{"compound": "potassium gadolinium fluoride (K3GdF6)", "space_group": "P2_1/c", "method": "vdW-DF-cx", "unit-cell edge length a [Å]": 6.365, "unit cell dimension b [Å]": 6.641, "lattice parameter c [Å]": 11.019, "lattice parameter β [deg]": 124.31, "observed": "a = 6.376, b = 6.592 Å (single crystal, single-crystal X-ray diffraction, on the paper's own axes)"}
{"compound": "D022 NbAl3", "space_group": "I4/mmm", "method": "r2SCAN", "unit-cell edge length a [Å]": 3.834, "lattice parameter c [Å]": 8.578, "ρ [g/cm^3]": 4.579, "average nearest-neighbor distance [Å]": 2.711, "observed": "a = 3.845, c = 8.601 Å (D0_22); NbAl3 (DO22, I4/mmm): density 4.5 g/cm³ (approximate)"}
{"compound": "gold monoselenide (AuSe)", "space_group": "C2/m", "method": "PBE0", "unit-cell edge length a [Å]": 9.692, "unit cell dimension b [Å]": 3.682, "lattice parameter c [Å]": 6.358, "lattice parameter β [deg]": 102.40, "observed": "a = 8.355, b = 3.663, c = 6.262 Å (X-ray diffraction, on the paper's own axes)"}
{"compound": "cubic ZrO2", "space_group": "Fm-3m", "method": "r2SCAN+rVV10", "unit-cell edge length a [Å]": 5.079, "observed": "a = 5.08 Å (fluorite)"}